At the r2SCAN level, the (11-21) surface of Ba3Si6O12N2 in P-3 (ending in N over SiO) shows a vertical relaxation of surface nitrogen (negative towards the centre of the slab) of 0.09 Å.

At the r2SCAN+rVV10 level, PdBr2 in C2/c shows a Pd phonon band center of 146 cm^-1 and a Br phonon band center of 128 cm^-1.

According to r2SCAN, Y2ScCu4Si4 in Immm has a formation energy from the elements of -0.6 eV per atom.

At the r2SCAN+rVV10 level, C12H8CuN4S2 in C2/c shows a net magnetization of 0.038 T.

At the r2SCAN+rVV10 level, Sr2LaYSe4 in P2/m shows a minimum yttrium–selenium bond distance d_min of 2.94 Å, a minimum lanthanum–selenium bond distance d_min of 3.02 Å and a minimum strontium–selenium bond distance d_min of 3.03 Å.

At the r2SCAN level, MgCuSn in P-62m shows a mean atomic volume of 19 Å3/atom. Measurements on MgCuSn (F-43m) find a volume of 20.09 Å³/atom (diffraction).

According to r2SCAN, NbRh in Pmma has a n(Nb 4d) per atom summed over filled states of 4.1, a Nb 4d-band center vs. EF (occupied states) of -2.43 eV, a n(Rh 4d) per atom summed over filled states of 8.2 and a Rh 4d-band center vs. EF (occupied states) of -2.99 eV.

According to r2SCAN + SOC, 3R-MoSe2 in R3m (remark: The undoped crystal's own electrons and holes change the coefficient by 10 μV/K or more up to 10¹⁸ per cm³ at 900 K, and the second set's often at heavier doping and lower temperature too. Those values hang on the gap, and on giving electrons and holes the same relaxation time. r2SCAN usually makes a gap too narrow. HSE06 gives these bands a gap of 1.37 eV) has an intrinsic S at 600 K of -162 uV/K and an intrinsic S at 900 K of -84 uV/K.

At the r2SCAN level, CaPO3 in P2_1/c (300 K) shows a median heat-carrier MFP of 25 nm, a median vg of heat-carrying phonons of 2.8 km/s and a median phonon lifetime (heat-carrying modes) of 8.5 ps.

At the r2SCAN level, Ta5Rh in Cmmm (uniaxially strained by +3% along [100]) shows a strain-induced change in total energy of 7.238 meV/atom and a longitudinal stress in uniaxial tension (+) or compression (−) of 4.800 GPa.

According to r2SCAN, Ti2Se in Pnnm has a Ti 3d projected DOS at the Fermi level (states/eV per Ti atom) of 0.86 and a Se 4p projected DOS at the Fermi level (states/eV per Se atom) of 0.051.

According to r2SCAN with HSE06 band edges, the crystalline Zr3Sc/a-Al2O3 interface, with 7 interfacial O atoms per nm² (remark: a learned potential made the glass; doubtful) has a Schottky barrier to the valence band of 4.943 eV.

At the r2SCAN+rVV10 level, R-3m LiRhO2(10-14) on Fm-3m NaCl(110) shows a W_sep of 0.899 J/m^2, a shortest interfacial contact distance of 2.39 Å and an interface dipole of 0.0900 eV.

At the HSE03 level, a (010) slab of In2GaP2As in Cm (film thickness 10.2 Å) shows a VBM depth below vacuum of 5.4 eV.

According to r2SCAN+rVV10 with HSE06 band edges, an As-on-Te substitution in Cs2Te2 in Pbam has a 0–0 transition energy for hole capture starting from charge state -1 of 0.93 eV, a lattice relaxation energy for hole capture by the -1 charge state of 0.31 eV, an average phonon energy for hole capture in charge state -1 of 12 meV, a Huang–Rhys factor S (lower bound, hole capture, q = -1) of 25.4, a classical hole capture barrier (q = -1) of 0.31 eV and a luminescence band maximum for radiative capture of a hole by the defect with charge -1 of 0.62 eV.

According to HSE06, MgHgSe2 in R3m has a calculated energy gap of 1.1 eV.

At the PET-OMat-S (machine-learned potential) level, Ti4InC2P in P-6m2 shows a mean atomic volume of 14 Å3/atom.

According to r2SCAN, Ca2Pt4CuSb3 in P-4m2 has a bare Drude plasma energy of 4.26 eV, a lowest bare plasma energy over all polarisations of 3.31 eV, an energy of the lowest-lying plasmon of 13.85 eV, a −ε1/ε2 at 633 nm of 0.25, a solar absorptivity of the opaque material of 45 % and a visible light transmission (VLT) through a 10 nm film of 39 %.

At the r2SCAN level, PdPt2Te2 in P-1 shows a ρλ along the worst axis of 21.1 ×10⁻¹⁶ Ω m².

At the rev-vdW-DF2 level, a sheet of ScTaS4 in P2/m (3 layers) shows a cleavage energy of 0.4 J/m^2.

At the r2SCAN+rVV10 level, Co (0001) on a Sn-ended SrSnO3 (010) (orthorhombic perovskite structure) substrate shows an interfacial distance of 1.45 Å.

According to PBEsol, CGeSi3 in Imm2 has a density of states N(E) averaged over approximately EF ± 0.2 eV of 0.061 states/eV per atom.

At the HSE06 + SOC level, the In0.3125Al0.6875As0.9375Sb0.0625/AlSb0.375As0.625 interface on GaAs0.875Sb0.125(001) shows a ΔEc (AlSb0.375As0.625 relative to In0.3125Al0.6875As0.9375Sb0.0625) of -0.121 eV, a ΔEv (In0.3125Al0.6875As0.9375Sb0.0625 relative to AlSb0.375As0.625) of -0.244 eV, a calculated bandgap of In0.3125Al0.6875As0.9375Sb0.0625 of 1.712 eV and a calculated bandgap of AlSb0.375As0.625 of 1.347 eV.

At the r2SCAN level, SrCo3Ga2 in P6/mmm shows an EFG tensor eigenvalue Vzz for Sr of 1.67 ×10²¹ V/m², an asymmetry parameter η of the Sr EFG tensor of 0.00, an absolute value of eQV_zz/h at the strontium nucleus of 12.3 MHz, a highest ν_NQR(Sr) of 2.05 MHz, an EFG tensor eigenvalue Vzz for Co of 3.87 ×10²¹ V/m² and an asymmetry parameter η of the Co EFG tensor of 0.39.

At the r2SCAN level, ScNiRhPd in Pmmm shows an ε2^inter(3 eV) of 19 and an ε2^inter(5 eV) of 7.9.

According to r2SCAN+rVV10, C11H17NO9Zn in P1 has a 44 component of the elastic stiffness tensor in Voigt notation of 11.9 GPa, a 55 component of the elastic stiffness tensor in Voigt notation of 6.8 GPa, a 66 component of the elastic stiffness tensor in Voigt notation of 11.3 GPa, a 14 component of the elastic stiffness tensor in Voigt notation of -2.1 GPa, a 15 component of the elastic stiffness tensor in Voigt notation of 2.5 GPa and a 16 component of the elastic stiffness tensor in Voigt notation of -1.0 GPa.

According to PBEsol, a (0001) slab of Mg3Hf3Zr in P6_3/m (film thickness 4.9 Å) has a calculated energy gap of 0.0 eV.

According to r2SCAN, BaIr3Ga2 in P6/mmm has a g(EF) of 0.50 per eV per atom.

According to r2SCAN, with independent particles, Mg3Rh3Sn in R-3m has an optical constant k of the film at 193 nm of 1.54 and a n_film(193 nm) of 1.32.

At the r2SCAN+rVV10 with HSE06 band edges level, TiO2 (110) (P4_2/mnm) on cubic CdSe (110) shows a ΔEv (TiO2 relative to CdSe) of -2.34 eV and a ΔEc (TiO2 relative to CdSe) of -0.351 eV.

According to MACE-MPA-0 (machine-learned potential), Mo6IrRh in Pm-3 has a mean atomic volume of 15 Å3/atom.

At the GAM level, half-Heusler TiPtSn in F-43m shows a formation energy from the elements of -0.4 eV per atom.